DFT results

CuAu-type NiPt by v2-sregTM => near-Fermi-level density of states (DOS, window half-width ≈ 0.2 eV) 1.078 states/eV per atom, Fermi velocity averaged over the Fermi surface 3.992 10⁵ m/s, spin polarisation near the Fermi level -55.87 %, largest atomic spin magnetic moment 0.819 Bohr magnetons [experimental value: Ni0.5Pt0.5 (alloy, Fm-3m): ordered moment 0.28 μB (for Ni, magnetic diffuse neutron scattering)]